At the r2SCAN+rVV10 level, TlRbTe2Se4 (#121) shows a calculated band gap of 0.00 eV.
According to HSE06, Pb3STe2 (C2/m) has a calculated band gap of 0.99 eV.
At the rVV10 level, PdSe2 (P21/c) (-3% biaxial strain in the (010) plane) shows a calculated band gap of 0.00 eV. Experimentally, unstrained PdSe2 (layered pentagonal, Pbca) has a band gap of 0.49 eV (300 K, photoconductor spectral response).
According to r2SCAN0, Ru2Si3 (Pbcn) has a calculated band gap of 1.81 eV. When it is measured, the band gap is 0.7 eV (orthorhombic, bulk sample, from intrinsic conduction, high-temperature resistivity).
According to PBEsol+DMFT, a (101)-oriented surface of Mn2BaGe2 (#139) (film thickness 3.8 Å) has a calculated band gap of 0.00 eV.
At the r²SCAN level, Al6ZrSc (#225) shows a calculated band gap of 0.00 eV.
At the HSE06 level, GaLa2Te (#63) shows a calculated band gap of 0.00 eV.
At the HSE06 level, InAu4La (#216) shows a calculated band gap of 0.00 eV.
According to HSE06, the (100) surface of LaRhPdSi2 (I-4m2) (8.3 Å film) has a calculated band gap of 0.00 eV.
At the v2-sregTM level, SrCaAuAl (Amm2) (on the lattice of SrCaAuZn) shows a calculated band gap of 0.00 eV.
At the r²SCAN level, PbSnGe3Si (#8) (Cm-ordered, unlike-pair fraction 57%) shows a calculated band gap of 0.00 eV.
At the HSE06 level, CrFe3Ca4O10 (#14) shows a calculated band gap of 3.04 eV.
According to HSE06+D3(BJ), PtZrS3Se (#156) has a calculated band gap of 0.91 eV.
According to r²SCAN, Cu2Pd4YSi (#166) (+0.75% biaxial strain parallel to (0001)) has a calculated band gap of 0.00 eV.
According to HSE06, CuK2P (#63) has a calculated band gap of 1.88 eV.
At the HSE06 level, SrVSbO6 (P-31c) shows a calculated band gap of 3.24 eV.